Formula	Symmetry	Case	observed	Functional	Remark	Result
rhombohedral B3 H12 K1 Zn1	R3, #146	-	-	r2SCAN	-	bandgap pressure coefficient αP -250 meV/GPa; theoretical derivative of the band gap with respect to ln V 1.95 eV; theoretical derivative of the smallest direct gap with respect to ln V 1.57 eV; bulk modulus of elasticity 7.8 GPa
TlSe-type In0.5Ga0.5Se	I4/mcm, #140	neutral In vacancy (V_In), In-rich	-	r²SCAN+rVV10	Another defect let the crystal relax to a form that is 35 meV per atom lower, so the crystal is unstable at 0 K, and these numbers are for the undistorted form	ΔEf without atomic relaxation 0.72 eV
orthorhombic Ca1 Cu1 Mg1	Cmcm, #63	-	-	r2SCAN	-	unscreened Drude plasma frequency ħω_p 5.45 eV; smallest eigenvalue of the unscreened plasma frequency tensor 4.54 eV; lowest volume plasmon energy Ep 10.72 eV; negative of the ratio of the real to the imaginary part of the permittivity at 633 nm 1.6; solar absorptance of an opaque sample 23 %; visible light transmission (VLT) through a 10 nm film 41 %
monoclinic Cr1 Se3 Sn1	P21/m, #11	at 300 K	-	r²SCAN+rVV10	-	percentage ratio of third-order to harmonic forces under classical thermal sampling 19; percentage contribution of four-phonon processes to the scattering of heat-carrying phonons 9; 100 × κC/(κP + κC) 2
Sc2O2S	P-3m1	-	-	MACE-MPA-0 (machine-learned potential)	-	VRH shear modulus G 74.18 GPa; VRH-averaged elastic modulus E 186.8 GPa; elastic tensor component C11 227.3 GPa; elastic tensor component C12 89.70 GPa; elastic tensor component C13 76.54 GPa; elastic tensor component C33 224.8 GPa
cubic In2 Y1 Zr1	Fm-3m, #225	-	-	SevenNet-l3i5 (machine-learned potential)	-	formation enthalpy -0.38 eV per atom
BiCdSe2Br	Pnma	-	-	r²SCAN+rVV10	-	theoretical lowest direct bandgap 1.83 eV; theoretical SOC-corrected band gap 1.35 eV
Li2TaNbO6	Amm2	+1% biaxial strain in the (001) plane	-	HSE06+BSE	-	binding energy Eb of the lowest-energy direct exciton 1.633 eV; photon energy of the first optically allowed exciton resonance 3.815 eV; refractive index n at 589 nm with electron-hole interaction 1.959
monoclinic Ca5 P8	C2/m, #12	at 600 K	-	r2SCAN	-	percentage ratio of third-order to harmonic forces under classical thermal sampling 25; percentage contribution of four-phonon processes to the scattering of heat-carrying phonons 14; 100 × κC/(κP + κC) 14
beta-trisilicon tetranitride	P63/m, #176	vacancy–O complex (V_N–O_N)	-	HSE06	O_N–v_N(+4) may not be converged; at or just beyond a band edge in HSE06	(4+/2+) transition level above the valence band -0.08 eV; (4+/2+) transition level below the conduction band 5.85 eV
tetragonal As1 Cu1 Ga2 Te2	I-4m2, #119	at 600 K	-	r²SCAN+rVV10	-	phonon thermal conductivity in the a direction inside one 100 nm grain 4.2 W/m-K; phonon thermal conductivity in the b direction inside one 100 nm grain 4.2 W/m-K; lattice thermal conductivity along the c axis within a single 100 nm grain 2.3 W/m-K
monoclinic Cs2 K1 Np1 O4	P2/m, #10	-	-	r²SCAN shifted to the HSE06 gap	-	refractive index at 589 nm in a direction 51° from the a axis 1.83; principal index of refraction at λ = 589 nm with vibration direction 30° from c 1.95; refractive index along the b axis at 589 nm 2.04
orthorhombic BZO	Imma, #74	-	BaZrO3 (Pm-3m): Debye temperature 544 K (from elastic constants, ultrasonic pulse echo)	r2SCAN	-	high-frequency edge of the phonon DOS 800 1/cm; mean phonon frequency 279 1/cm; θD (from mean phonon frequency) 536 K; largest phonon band gap 139 1/cm; E_ZPE 51.9 meV/atom; cv at 298 K 0.377 J/g·K
tetragonal Ga1 Pd1 V2	P4/mmm, #123	-	-	r2SCAN	-	partial DOS of V 3d states at EF per eV and V atom 0.63; partial DOS of Pd 4d states at EF per eV and Pd atom 0.24; partial DOS of Ga 4s states at EF per eV and Ga atom 0.018; partial DOS of Ga 4p states at EF per eV and Ga atom 0.21
monoclinic Co7 Rh3	C2/m, #12	-	-	r2SCAN	-	formation enthalpy 0.01 eV per atom
cubic Ge1 Mg6 O8	Fm-3m, #225	Ge antisite on the Mg site (Ge_Mg), in the growth that favours it most	-	r²SCAN with HSE06 band edges	further charges may be stable	E_form (EF at midgap) 1.23 eV
orthorhombic Be2 Se5 Sn1 Zn2	Imm2, #44	-	-	PBEsol	-	lowest optical-branch frequency at the BZ center (negative for an imaginary mode) 14.58 1/cm
monoclinic calcium D-gluconate	C2, #5	-	-	r2SCAN	signs depend on the cell's orientation	nonlinear optical coefficient d22 -0.41 pm/V; nonlinear optical coefficient d23 -0.18 pm/V; nonlinear optical coefficient d14 0.06 pm/V; nonlinear optical coefficient d16 -0.06 pm/V
Pt3AgGa2	P4/mmm	-	-	PBEsol	-	average DOS within approximately ±0.2 eV of the Fermi level 0.338 states/eV per atom; VRH shear modulus G 43.94 GPa; VRH-averaged elastic modulus E 122.4 GPa; elastic tensor component C11 290.2 GPa; elastic tensor component C12 117.6 GPa; elastic tensor component C13 166.6 GPa
Rb2CoNp3O12	P1	-	-	r²SCAN+U	-	mean Bader charge on rubidium atoms 0.92 e; mean Bader charge on cobalt atoms 1.80 e; mean Bader charge on neptunium atoms 2.90 e; mean Bader charge on oxygen atoms -1.03 e
orthorhombic Co1 Ir1 Ru1	Cmcm, #63	-	-	r2SCAN	-	density of states at the Fermi level with spin-orbit coupling 1.04 per eV per atom; E_coh with spin-orbit coupling 5.67 eV per atom
orthorhombic Nb1 Ni1 V1	Imma, #74	-	-	r2SCAN	-	niobium electric field gradient (Vzz) 0.62 ×10²¹ V/m²; quadrupole asymmetry parameter for niobium 0.13; magnitude of the Nb quadrupole coupling constant 4.82 MHz; highest Nb NQR frequency 0.802 MHz; vanadium electric field gradient (Vzz) 1.88 ×10²¹ V/m²; quadrupole asymmetry parameter for vanadium 0.68
La8Sn5Bi	I-4	-	-	r2SCAN	-	atomic volume 34.1 Å^3/atom
cubic ordered Al0.75Ga0.25	Pm-3m, #221	-	-	r2SCAN	without LO-TO splitting	highest-frequency Γ mode without LO–TO splitting 310 1/cm